Computed values

Calculations on Co7NiSi16 (space group Fm-3m) with DFT (PBEsol) yield a bulk modulus of 194 GPa.

With r2SCAN+U+rVV10, we obtain for WCl3 (space group P1) an energy above hull of 253 meV/atom and a density of 5.18 g/cm³.

With PET-OMat-S (machine-learned potential), we obtain for ordered Hg<sub>0.25</sub>Zn<sub>0.75</sub>S (space group R3m, rhombohedral) a volume of 21.7 Å³ per atom.

Calculations on rubidium potassium gold oxide (Rb<sub>2</sub>K<sub>5</sub>Au<sub>3</sub>O<sub>2</sub>) (space group I4/mmm, tetragonal) with r2SCAN meta-GGA yield a volume of 31.5 Å³ per atom.

With r2SCAN meta-GGA, we obtain for Ca<sub>7</sub>In<sub>2</sub>Ga intermetallic (space group C2/c, monoclinic) a states at the Fermi level per eV per atom of its element (Ca 3d) of 0.27, a states at the Fermi level per eV per atom of its element (In 5s) of 0.008, a states at the Fermi level per eV per atom of its element (In 5p) of 0.82, a states at the Fermi level per eV per atom of its element (Ga 4s) of 0.008 and a states at the Fermi level per eV per atom of its element (Ga 4p) of 0.65.

Calculations on strontium vanadium oxide (SrV<sub>4</sub>O<sub>10</sub>) (space group P-1, triclinic) with r2SCAN+U yield an electron mass (normal to the ac plane) of 5.4 m_e and an electron mass (along a) of 15 m_e.

Calculations on ordered Y<sub>3</sub>BiTe<sub>0.5</sub>Se<sub>1.5</sub> (space group C2/m, monoclinic) with r2SCAN+rVV10 yield a mean Bader charge (Y) of 1.68 e, a mean Bader charge (Bi) of -1.74 e, a mean Bader charge (Te) of -1.49 e and a mean Bader charge (Se) of -1.70 e.

With r2SCAN meta-GGA, we obtain for CsRe(PO4)2 (space group P-3) an energy above hull of 20 meV/atom, a cohesive energy of 5.31 eV/atom, a density of 4.45 g/cm³ and a formation energy with spin-orbit coupling of -2.167 eV/atom.

Calculations on BiGeTe<sub>3</sub> (space group P-31m, trigonal) (for T = 600 K) with r2SCAN+rVV10 yield a median speed (heat carriers along the worst direction) of 0.83 km/s and a median lifetime (heat carriers along the worst direction) of 26 ps.

With r2SCAN meta-GGA, we obtain for VFe9Co2Si4 (space group Cmmm) a shear modulus of 86 GPa and a Young's modulus of 223 GPa.

With PET-OMat-S (machine-learned potential), we obtain for ilmenite NiTiO3 (space group R-3) (R-3 order with 25% unlike pairs) a volume of 10.4 Å³ per atom. Experimentally, NiTiO3 (R-3) has a volume of 10.11 Å³/atom (diffraction).

Calculations on strontium niobium oxide (SrNb<sub>5</sub>O<sub>8</sub>) (space group P4/m, tetragonal) with r2SCAN meta-GGA yield an elastic constant (C11) of 290 GPa, an elastic constant (C12) of 153 GPa, an elastic constant (C13) of 73.2 GPa, an elastic constant (C33) of 534 GPa, an elastic constant (C44) of 70.5 GPa and an elastic constant (C66) of 51.5 GPa.

Calculations on ScVFe intermetallic (space group Imma, orthorhombic) with r2SCAN meta-GGA yield a shear modulus of 54.8 GPa, a Young's modulus of 139 GPa, a Poisson ratio of 0.27, a density of 5.29 g/cm³, a hydrostatic bulk modulus of 99.2 GPa and a universal anisotropy index of 0.33.

With HSEsol, we obtain for Na<sub>3</sub>MoO<sub>4</sub>Cl (space group P4/nmm, tetragonal) a computed least direct gap of 6.10 eV.

With r2SCAN+U, we obtain for scandium plutonium oxide (ScPuO<sub>4</sub>) (space group R-3m, rhombohedral) a magnetisation of 0.50 T.

Calculations on C<sub>11</sub>H<sub>17</sub>NO<sub>5</sub> (space group P2<sub>1</sub>, monoclinic) with r2SCAN+rVV10 yield an electrons per atom (filled shells, N 2p) of 3.5 and a band centre from the valence band top (filled shells, N 2p) of -2.71 eV.

With r2SCAN meta-GGA, we obtain for chromium diselenide (space group C2/m, monoclinic) a volume of 21.9 Å³ per atom.

Calculations on Mn<sub>5</sub>Rh<sub>3</sub> intermetallic (space group Cmmm, orthorhombic) with r2SCAN meta-GGA yield a magnetisation of 0.48 T and a spin polarisation at Fermi level of 28 %.

Calculations on CaScAs (space group I4/mmm) with r2SCAN meta-GGA (remark: the magnetic order is undecided) yield a largest atomic moment of 0.45 μB, a magnetisation of 0.12 T, a size of the spin polarisation at Fermi level of 48 % and a lead of parallel spins over the best other order of 0.0 meV per magnetic atom.

With r2SCAN meta-GGA, we obtain for Mg<sub>3</sub>Rh<sub>2</sub>PdIn<sub>3</sub> intermetallic (space group P-62m, hexagonal) an electrons per atom (filled shells, In 5p) of 2.5 and a band centre from the Fermi level (filled shells, In 5p) of -3.20 eV.

With r2SCAN+rVV10, we obtain for the (001) face of strontium lanthanum oxide (SrLaO) (space group C2/m, monoclinic) (top layer LaO, then Sr, Sr, LaO and LaO) a tensile surface stress averaged over directions of 0.0 N/m.

With PET-OMat-S (machine-learned potential), we obtain for La2TiNbGe2 (space group P-4m2) a formation energy of -0.60 eV per atom.

With r2SCAN+SOC, we obtain for zirconium niobium nitride (Zr<sub>5</sub>NbN<sub>6</sub>) (space group P-6m2, hexagonal) a density of states within about 0.4 eV of the Fermi level of 0.287 states/eV per atom.

With r2SCAN meta-GGA, we obtain for sodium rhodium selenide (NaRhSe<sub>2</sub>) (space group P-3m1, trigonal) a mean electron effective mass of 0.34 electron masses.

With r2SCAN meta-GGA, we obtain for Y<sub>4</sub>ZrIr<sub>5</sub> intermetallic (space group P4/mmm, tetragonal) a nearest neighbours (Zr–Ir) of 2.81 Å and a nearest neighbours (Y–Ir) of 2.93 Å.

With r2SCAN meta-GGA, we obtain for Li2Mg3Au2Cd (space group P-4m2) a field gradient Vzz (Cd) of 0.45 ×10²¹ V/m² and a field gradient's asymmetry (Cd) of 0.00.

Calculations on barium chromium sulfide (Ba<sub>2</sub>CrS<sub>4</sub>) (space group Pnma, orthorhombic) with r2SCAN+rVV10 yield a bulk over shear modulus of 2.12, a longitudinal sound speed of 4.04 km/s, a transverse sound speed of 2.17 km/s, a mean sound speed of 2.43 km/s, a Debye temperature of 244 K and a minimum lattice thermal conductivity of 0.53 W/(m K).

With WC, we obtain for the (001) face of Ba<sub>4</sub>Ga intermetallic (space group I4/m, tetragonal) (film 12.5 angstroms in thickness) a work function of 2.43 eV.

Calculations on γ-manganese(III) oxide hydroxide (space group P2<sub>1</sub>/c, monoclinic) (for T = 600 K) with r2SCAN+U yield a median free path (heat carriers) of 17 nm, a median speed (heat carriers) of 3.9 km/s and a median lifetime (heat carriers) of 3.9 ps.

Calculations on CdGaPS (space group R3m) with r2SCAN+SOC yield a undoped Seebeck coefficient (a, 900 K) of -465 μV/K and a undoped Seebeck coefficient (c, 900 K) of -768 μV/K.

With HSE06 hybrid DFT, we obtain for a P atom occupying an Al site (P<sub>Al</sub>) in amorphous Al<sub>50</sub>N<sub>50</sub> (arithmetic mean over sites) (remark: this method missed its lab check in oxides; a learned potential made the glass; only 3 of 6 sites gave a value) a vertical level above valence band (charge -1 to 0) of 1.16 eV and a vertical level below conduction band (charge -1 to 0) of 2.42 eV.

Calculations on Si on Zn's site in Zn2Si2As3P (space group C2) with r2SCAN with HSE06 band edges yield an emission width at 300 K (hole capture at charge +1) of 0.32 eV.